ordered Sc5As1.5P1.5 (P-62m, No. 189) / r2SCAN / mean Bader basin volume (Sc): 12.6 Å³ / mean Bader basin volume (As): 28.4 Å³ / mean Bader basin volume (P): 27.4 Å³
Cd1 Cl1 S2 Sb1 (Pnma, No. 62), hydrogen in an interstitial position / r2SCAN with HSE06 band edges / zero phonon line (hole capture at charge -1): 1.42 eV / classical barrier to nonradiative capture (hole capture at charge -1): 0.03 eV
Ag2 Ge1 Hg1 S2 Se2 (C2, No. 5) / HSE06+D3 / theoretical band gap: 1.04 eV
HfO2 (Pca21), interstitial H / PBE0 / transition level above valence band (+1/-1): 4.45 eV
2H-VS2 (P63/mmc) / r2SCAN+D3(BJ) / lattice constant a: 3.168 Å / lattice constant c: 12.06 Å / density: 3.648 g/cm³ / mean distance to the nearest neighbour: 2.351 Å
Si1 Ti1 V1 (Pnma, No. 62) / r2SCAN / wavelength (dip in reflectance): 450 nm / reflectance (dip in reflectance): 49 %
Cu1 Rh1 Sr2 (R3m, No. 160) / r2SCAN+rVV10 / states at the Fermi level per eV per atom of its element (Sr 4d): 0.43 / states at the Fermi level per eV per atom of its element (Rh 4d): 0.69 / states at the Fermi level per eV per atom of its element (Cu 3d): 0.35
AlSiS (R-3m), -0.75% biaxial strain in the (0001) plane / PBEsol on HSE06 bands+SOC / electron mobility at 300 K (in the strained plane, on average): 71.65 cm²/(V s) / hole mobility at 300 K (mean over directions): 103.9 cm²/(V s) / hole mobility at 300 K (in the strained plane, on average): 155.8 cm²/(V s)
Co4 Pd1 (Immm, No. 71) / GAM / net magnetic moment: 1.55 μB/atom
Fe1 In1 Rh2 (P4/mmm, No. 123) / r2SCAN / plasma frequency: 2.88 eV / rms Fermi velocity: 3.71 ×10⁵ m/s / resistivity times mean free path: 24.0 ×10⁻¹⁶ Ω m² / lowest plasma frequency: 2.71 eV / highest plasma frequency: 3.21 eV / resistivity times mean free path along best axis: 20.2 ×10⁻¹⁶ Ω m²
C2 Nd1 Pa1 (R-3m, No. 166) / HSE06 / formation energy: -0.37 eV/atom
Cs2 S4 Sn1 Th1 (P2/m, No. 10) / r2SCAN / volume: 31.8 Å³/atom
Co1 Na2 O2 (R-3m, No. 166) / r2SCAN / lowest optical phonon at the zone centre (negative if imaginary): 143.2 cm⁻¹
Co1 Zn4 (I4/m, No. 87) / r2SCAN / shear modulus: 53 GPa / Young's modulus: 138 GPa
orthorhombic Ru2Si3 / PBE0 / volume: 13.5 Å³/atom; vs experiment: volume 13.45 Å³/atom (diffraction)
Au2 Cu1 Mn1 (I4/mmm, No. 139) / r2SCAN / interband ε2 (0.5 eV): 91 / interband ε2 (0.75 eV): 52 / interband ε2 (1 eV): 27 / interband ε2 (1.25 eV): 23 / interband ε2 (1.5 eV): 18 / interband ε2 (2 eV): 17